TiNbCo2 [P4/mmm]
functional: r²SCAN
atomic volume: 14.0 Å^3/atom

rhombohedral PuAc3Rb4O8 [#166]
functional: r2SCAN+U
atomic volume: 20.7 Å^3/atom

orthorhombic Ac2RbI7 [#65]
functional: r2SCAN+rVV10
atomic volume: 53.6 Å^3/atom

orthorhombic AgPdZr4 [#65]
functional: GGA-PBEsol
atomic volume: 20.0 Å^3/atom

hexagonal Al3Mo [#194]
functional: HSE
atomic volume: 14.9 Å^3/atom
expt.: Al3Mo (Cm): volume 15.11 Å³/atom (diffraction)

rhombohedral Ti3N2 [#167]
functional: GGA-PBEsol
atomic volume: 10.9 Å^3/atom

RbLiNd2Se4 [Cmcm]
functional: r2SCAN+rVV10
atomic volume: 28.6 Å^3/atom

monoclinic Mg4Pd2Y3 [#12]
functional: PET-OMAD-S (machine-learned potential)
atomic volume: 23.3 Å^3/atom

orthorhombic W2Ce2N5H [#38]
functional: r²SCAN
atomic volume: 12.1 Å^3/atom

zinc blende CdTe
functional: PBEsol+D3
atomic volume: 33.7 Å^3/atom
expt.: volume 34.01 Å³/atom (diffraction)

Sb2Si3S9 [P63/m], -1% biaxial strain in the (0001) plane
functional: r2SCAN+D3(BJ)
atomic volume: 25.3 Å^3/atom

orthorhombic InZn2Hf2 [#65]
functional: r²SCAN
atomic volume: 18.3 Å^3/atom

orthorhombic CoCO3 [#63]
functional: r2SCAN+U
atomic volume: 9.8 Å^3/atom
expt.: CoCO3 (R-3c): volume 9.39 Å³/atom (diffraction)

SrMgZn2Ge2 [C2/m]
functional: PET-OMat-S (machine-learned potential)
atomic volume: 21.2 Å^3/atom

BaMn3Fe3O11 [Cmcm]
functional: r2SCAN+U
atomic volume: 10.8 Å^3/atom

triclinic Zn9Ag2Cu [#2]
functional: r²SCAN
atomic volume: 14.9 Å^3/atom

monoclinic SnGe4Te5 [#8], [100] axis strained uniaxially by +2%
functional: GGA-PBEsol
atomic volume: 27.5 Å^3/atom

monoclinic PdCd7Hg8O16 [#12]
functional: HSE
atomic volume: 16.4 Å^3/atom

hexagonal SnSc2C [#194]
functional: r2SCAN+rVV10
atomic volume: 18.1 Å^3/atom

B5P2AsBiSb [P1]
functional: PET-OMat-S (machine-learned potential)
atomic volume: 14.9 Å^3/atom

hexagonal SnAlBa [#187]
functional: GGA-PBEsol
atomic volume: 31.2 Å^3/atom

triclinic Nb2P4O15 [#2]
functional: r²SCAN
atomic volume: 14.3 Å^3/atom
expt.: volume 13.70 Å³/atom (diffraction)

high-temperature BaSiO3
functional: rigid-ion Morse (force field)
atomic volume: 16.5 Å^3/atom

TiIr2In [I4/mmm]
functional: HSE
atomic volume: 15.5 Å^3/atom